Calculated properties

Experimentally, unstrained Ba (Im-3m) has a volume of 63.44 Å³/atom (300 K, diffraction).
Task: estimate the DFT (r2SCAN) result for Ba (Im-3m) (+1.2% uniaxial strain along [111]).
Answer: mean atomic volume 65.9 Å³/atom

Task: estimate the DFT (r2SCAN) result for U2TiO6 (Ccce).
Answer: mass per unit volume 8.99 g cm⁻³ and E_coh per atom 7.16 eV atom⁻¹

Task: estimate the r2SCAN, from the Fermi surface result for YNi3Ge2 (P6/mmm).
Answer: ⟨ωp⟩ 4.59 eV

Q: What does DFT-PBEsol give for cadmium metaarsenate (P-31m) (+1% isotropic strain within the (0001) plane)?
A: The low-frequency dielectric constant is 11.5.

Q: What does DFT (r2SCAN) give for ordered Ta0.5Nb0.5N (P-3m1)?
A: The lowest zone-centre optic mode frequency (negative when imaginary) is 103.6 cm^-1.

Q: What does rev-vdW-DF2 give for GeBi2Sb2Te7 (P-3m1) (+1% isotropic strain within the (0001) plane)?
A: The calculated lowest direct bandgap is 0.243 eV.

Task: estimate the PBE+D3(BJ) result for δ-HAlO2 (Pmn21) (+3% isotropic strain within the (001) plane) (remark: doubtful).
Answer: directionally averaged hole effective mass (harmonic mean) 1.923 mₑ

Q: What does PBE+D3(BJ) give for an atomically thin sheet of HfNbS4 (P2/m) (number of layers: 2)?
A: The energy of cleavage is 0.53 J m-2.

Q: What does r2SCAN+rVV10 give for SrEu(CO3)2 (R3m)?
A: The mass per unit volume is 4.82 g cm⁻³, the E_compound − E_competing phases is 31 meV atom⁻¹ and the E_coh per atom is 6.13 eV atom⁻¹.

Q: What does PBEsol on HSE06 bands + SOC give for ordered Sc0.5In0.5N (P-4m2) (+1% isotropic strain within the (001) plane)?
A: The μn (directional avg., T = 300 K) is 627.2 cm2/V·s, the directionally averaged electron mobility in the plane of the applied strain at room temperature is 685.9 cm2/V·s, the electron mobility μe normal to the strain plane at room temperature is 509.8 cm2/V·s, the one-third of the trace of the hole mobility tensor at room temperature is 41.53 cm2/V·s, the average μh in the strain plane at room temperature is 39.27 cm2/V·s and the hole mobility perpendicular to the strained plane at room temperature is 46.06 cm2/V·s.

Q: What does DFT-PBE give for Rb3ScBr6 (P-31c)?
A: The enthalpy of formation is -1.79 eV atom⁻¹.

Q: What does DFT-PBEsol give for NbVN2 (P-6m2)?
A: The mean atomic volume is 9.6 Å³/atom.